formula & space group & system & functional & remark & result & measured \\
\hline
AgCuTi₂ & P4/mmm, tetragonal & - & PBEsol & - & ρλ along the c-axis 11.20 10⁻¹⁶ Ω m² & - \\
InLuCaO₄ & Imma, orthorhombic & - & r2SCAN & - & net magnetization 0.0 μ_B/atom & - \\
MoSi2-type PdTi₂ & - & +1.5% isotropic strain within the (001) plane & MACE-MPA-0 (machine-learned potential) & - & lowest optical phonon frequency at Γ (imaginary shown as negative) 151.6 1/cm & - \\
wurtzite CdS & P63mc & - & PBEsol & - & average volume per atom 25 Å3/atom & volume = 25.12 Å³/atom (diffraction) \\
La₂Br & P3̄m1, trigonal & - & r²SCAN+rVV10 & - & ΔHf -1.0 eV atom⁻¹ & - \\
Ga6P7H3 & R3 & - & r2SCAN & - & average volume per atom 18 Å3/atom & - \\
CdMgSSe & P3m1, trigonal & point defect V_Cd×, vs. pure elements, 36 atoms/cell & r²SCAN+rVV10 & doubtful: it includes the strain energy of another functional's geometry & energy of formation 4.0 eV & - \\
VMgO₂ & R3̄m, rhombohedral & - & PBE & - & mass per unit volume 4.64 g/cm^3; ΔE vs. competing phases 171 meV/atom; cohesive energy of the solid 5.45 eV atom⁻¹ & - \\
MgO & - & -2.4% isotropic strain within the (001) plane & PET-OMAD-S (machine-learned potential) & - & E_strained − E_unstrained 12.24 meV/atom; ⟨σ∥⟩ (tension positive) -9.169 GPa & - \\
Au₄Th₃ & R3̄, rhombohedral & - & r2SCAN & - & D(E) averaged from about 0.4 eV below to about 0.4 eV above EF 0.882 states/eV per atom & - \\
Al₂Pd₆Si & P6̄2m, hexagonal & - & r2SCAN & - & computed energy gap 0.0 eV & - \\
VWO₄ & Cmmm, orthorhombic & ε_[100] = -2%, uniaxial & PBE & - & computed energy gap 0.0 eV & - \\
Ir₃Nb & Pm3̄m, cubic & - & optB88-vdW & - & D(E) averaged from about 0.2 eV below to about 0.2 eV above EF 0.416 states/eV per atom; avg. Fermi velocity vF 6.029 10⁵ m/s & - \\
IrTcHf₂ & Fm3̄m, cubic & - & r2SCAN & - & ρph(300 K) along the best-conducting direction (r2SCAN) 7.08 μΩ-cm; resistivity anisotropy ρ_max/ρ_min (r2SCAN) 1; Ziman resistivity ρe-ph at T = 77 K (r²SCAN) 1.00 μΩ-cm; temperature coefficient of the phonon-limited resistivity at 300 K in r2SCAN 0.367 % per K; Drude relaxation time at 300 K (r2SCAN) 60.4 fs; Drude plasma frequency calculated with r2SCAN 3.38 eV & - \\
double perovskite MoMgBa₂O₆ & - & - & r²SCAN with independent particles and HSE06's gap & - & ε∞ (IPA) 4.82; Abbe number 17.0; polarization anisotropy of the absorption onset 0.00 eV; α(589 nm) 0.00 per μm & - \\
Ir₂Rh₅Li₇B₄ & Cmmm, orthorhombic & - & r2SCAN & - & net magnetization 0.0 μ_B/atom & - \\